At the r2SCAN meta-GGA level, La$_2$SbO$_5$F in #14 shows an elastic constant C$_{46}$ of 3.1 GPa.
At the DFT (PBEsol) level, Au$_5$Sn in #12 shows a density ρ of 17.04 g/cm³, an average nearest-neighbour interatomic distance of 2.895 Å, a lattice parameter a of 9.355 Å, a length of lattice vector b of 4.148 Å, a c-axis length of 5.856 Å and a lattice parameter β (conventional cell) of 108.8 deg. Measurements on Au5Sn (ζ', hcp, R32) find a density of 17.08 g/cm³.
According to r2SCAN meta-GGA, Mn$_2$TiS$_4$ in #74 has a local magnetic moment on Ti of 0.10 μ_B.
According to r2SCAN+rVV10, Cu$_2$MgSiS$_4$ in #31 has a ΔE$_f$ of -0.85 eV per atom.
According to DFT-LDA, Pb$_2$VO$_2$(SeO$_3$)$_2$Cl in #4 has an average volume per atom of 14.7 Å3/atom. In the lab, it shows a volume of 15.75 Å³/atom (293 K, diffraction).
At the r2SCAN+rVV10 with HSE06 band edges level, silicon carbide (100) (F-43m) on cubic zinc gallate (100), coincidence cell 2 shows a VBM of the film relative to the substrate of 2.79 eV and a CBM of the film relative to the substrate of 0.590 eV.
At the MACE-MPA-0 (machine-learned potential) level, Hf$_4$ZnN$_2$S in #187 (remark: without LO-TO splitting) shows a maximum zone-center phonon frequency (no LO-TO splitting) of 410 cm⁻¹.
According to r2SCAN meta-GGA, Y2Pt4Al3Sn in P-4m2 has a principal EFG component V$_{zz}$ at the Y site of 5.70 ×10²¹ V/m², an asymmetry parameter of the electric field gradient at Y of 0.27, a principal EFG component V$_{zz}$ at the Sn site of -2.41 ×10²¹ V/m² and an asymmetry parameter of the electric field gradient at Sn of 0.00.
At the r2SCAN meta-GGA level, Sr$_2$RuCuN in #123 shows an optical dielectric constant (real part, 633 nm) of -2.8 and an imaginary relative permittivity (2nk) at 633 nm of 11.
At the r2SCAN meta-GGA level, SrPd$_2$F$_{11}$ in #140 shows a K$_0$ of 49 GPa.
According to r2SCAN+rVV10, the 119Sn Mössbauer spectrum of SrSnSe2 in Cm has a Sn Mössbauer shift δ (w.r.t. CaSnO$_3$ or SnO$_2$) of 3.56 mm/s, a Sn quadrupole splitting of -0.58 mm/s, a principal EFG component V$_{zz}$ at the Sn site of 6.28 ×10²¹ V/m² and an asymmetry parameter of the electric field gradient at Sn of 0.83.
According to r2SCAN+rVV10 with HSE06 band edges, cubic rubidium chloride (100) on trigonal AgScSe$_2$(0001), coincidence cell 2 has a VBM of the film relative to the substrate of -3.27 eV and a CBM of the film relative to the substrate of 1.68 eV.
According to r2SCAN meta-GGA, YNbAl in P4/nmm has a mean ε2 over 800–2500 nm (interband only, no Drude term) of 33.
According to r2SCAN meta-GGA, ErCr$_6$Ge$_6$ in #38 has a maximum atomic-sphere spin moment excluding 4f moments of 2.77 μ_B.
At the r2SCAN meta-GGA level, a (10-10)-oriented surface of Ca$_{10}$Pt$_7$Si$_3$ in #193 (Ca$_2$Pt$_3$Si-terminated, with 2 Ca beneath) shows a work function Φ of 3.47 eV.
According to perturbation theory (r2SCAN), ordered MgTe$_{0.25}$Se$_{0.75}$ in #160 has an AMSET input high-frequency relative permittivity of 4.5.
According to r2SCAN meta-GGA, Mn$_3$Si in #221 has a maximum on-site magnetic moment of 3.36 μ_B, a saturation magnetization of 0.37 T, a magnitude of the spin polarization at the Fermi level of 4 % and a magnetic energy difference ΔE = E$_{other}$ − E$_{FM}$ (lowest-energy other order) of -118.9 meV per magnetic atom. In the lab, Mn3Si (DO3, Fm-3m) shows an ordered moment of 0.19 μB (for Mn, A,C site).
At the DFT (PBEsol) level, TmAgTe2 in P-421m shows a lattice parameter a of 6.921 Å, a c-axis length of 4.697 Å, a density ρ of 7.854 g/cm³ and an average nearest-neighbour interatomic distance of 2.868 Å. In experiments on it, a = 7.091, c = 4.526 Å (low-temperature tetragonal, powder XRD) and the density is 7.78 g/cm³ (tetragonal, AgGdTe2 type, X-ray).
According to r2SCAN meta-GGA, Rb3BeF5 in I4/mcm has a ΔE$_f$ of -3.21 eV per atom.
According to r2SCAN meta-GGA, Rb$_2$KGa$_3$F$_{12}$ in #166 has a principal EFG component V$_{zz}$ at the Rb site of -2.55 ×10²¹ V/m², an asymmetry parameter of the electric field gradient at Rb of 0.00, an absolute value of eQV_zz/h at the rubidium nucleus of 8.24 MHz, a frequency of the uppermost Rb NQR line of 4.12 MHz, a principal EFG component V$_{zz}$ at the K site of 2.34 ×10²¹ V/m² and an asymmetry parameter of the electric field gradient at K of 0.00.
According to r2SCAN meta-GGA, Ti$_3$CrRh$_2$ in #123 has an interband contribution to ε$_2$ at 0.5 eV of 58, an interband contribution to ε$_2$ at 0.75 eV of 48, an interband contribution to ε$_2$ at 1 eV of 41, an interband contribution to ε$_2$ at 1.25 eV of 35, an interband contribution to ε$_2$ at 1.5 eV of 31 and an interband contribution to ε$_2$ at 2 eV of 20.
At the r2SCAN meta-GGA level, CaLa3Ir in P-1 shows a distance between the nearest lanthanum and iridium atoms of 2.77 Å and a distance between the nearest calcium and iridium atoms of 2.91 Å.
At the r2SCAN meta-GGA level, zircon-type LuVO$_4$ in #141 shows an average volume per atom of 12.8 Å3/atom. Experiment gives it a volume of 12.80 Å³/atom (298 K, diffraction).
At the r2SCAN+rVV10 level, Ga2SeS in P-3m1 (at 300 K) shows a Λ$_{median}$ of heat-carrying phonons of 98 nm, a median speed of heat-carrying phonons of 2.3 km s⁻¹ and a τ$_{median}$ of heat-conducting phonons of 34 ps.